DFT results

Pd₃In [Pm3̄m] / PBEsol / formation enthalpy: -0.44 eV per atom; vs experimental value: Pd3In (I4/mmm): formation enthalpy = -212.6 kJ/mol, or -0.5509 eV/atom (powder, 320 K, liquid-tin solution calorimetry)
ordered Sn₀.₅Ge₀.₅ [P6̄m2] / BEEF-vdW / DOS near E_F (about ±0.4 eV): 0.082 states/eV per atom
Ti₃Se [R3̄c] / LDA / softest optical mode frequency at q = 0 (negative if unstable): -46.75 cm⁻¹
Ca₃Mg₂Au₂P₄ [P3̄m1] / r²SCAN / imaginary part of the interband dielectric function at 3 eV: 10 / imaginary part of the interband dielectric function at 5 eV: 11
(001)-oriented CaYRh₂Ga surface [Imm2], Y-terminated, with Rh₂Ga beneath / r²SCAN / work function φ: 2.46 eV
PtS4F [P-1], O substituting for F, 1 in 4 / rVV10 / cell parameter a: 5.547 Å / b lattice parameter: 5.666 Å / unit cell dimension c: 8.970 Å / average distance from the dopant atom to the nearest neighboring atom: 1.511 Å / relative change in volume per atom: -4.307 %
K₂AgSbS₄ [Pnn2], silicon-on-antimony substitution / r2SCAN+rVV10 with HSE06 band edges (remark: further charges may be stable) / number of unpaired electrons in the 0 charge state: 1 / number of unpaired electrons in the -1 charge state: 0.00
EuHCl [P4/nmm] / r2SCAN+U / average europium spin moment with its induced spin polarisation included: 6.99 Bohr magnetons